At the HISS level, ε-Ag3Sn (Pmmn) (+1.5% uniaxial strain along [010]) shows a volume of 19.1 Å³/atom. In experiments on unstrained Ag3Sn (Pmmn), the volume is 18.49 Å³/atom (diffraction).